Simulation summary

[DFT-r2SCAN] marcasite-type RuSb₂ (Pnnm, orthorhombic): formation energy relative to the convex hull = 0.0 meV/atom, cohesive energy of the solid = 4.08 eV atom⁻¹, theoretical density = 8.87 g/cm³, formation energy with SOC = -0.283 eV atom⁻¹ [experiment: density = 9.063 g/cm³ (loellingite, 298 K), formation enthalpy = -50.39 kJ/mol, or -0.1741 eV/atom (powder, high-temperature direct synthesis calorimetry)]
[r2SCAN + SOC] C₂₀H₁₃N₃OS (P-1, triclinic): valence-band spin splitting = 0.00 meV, spin-splitting parameter α of the valence band = 0.00 eV Å, conduction-electron spin splitting = 0.00 meV, spin-splitting parameter α of the conduction band = 0.00 eV Å
[DFT-HSE06] WRh₃(100) (I4/mmm, tetragonal), 3.8 Å film (remark: doubtful: it includes the strain energy of another functional's geometry): surface energy σ = 2.66 J m⁻²
[DFT-r2SCAN] K₂PbP₄O₁₂ (I-4, tetragonal): frequency of the most intense IR-active phonon = 954 1/cm, intensity of the strongest IR band = 3764 km/mol, total intensity of the IR-active modes = 12483 km/mol, max. polar LO freq. = 1314 1/cm
[PBE0] MgSbAlTe₄ (I-4, tetragonal): volume per atom = 35.2 A^3/atom
[DFT-HSE06] Na₃Ba(O₂)₄ (I4/mmm, tetragonal): computed band gap in one spin channel = 4.64 eV
[r2SCAN+rVV10] Cs₂PdSb₂ (Cmcm, orthorhombic): √⟨u²⟩ per Cartesian component for Cs at 298 K = 0.184 Å, √⟨u²⟩ per Cartesian component for Pd at 298 K = 0.174 Å, √⟨u²⟩ per Cartesian component for Sb at 298 K = 0.165 Å
[DFT-r2SCAN] RbK₂PtO₂ (Pnnm, orthorhombic): formation energy relative to the convex hull = 0.0 meV/atom, cohesive energy of the solid = 3.40 eV atom⁻¹, theoretical density = 4.66 g/cm³, formation energy with SOC = -1.091 eV atom⁻¹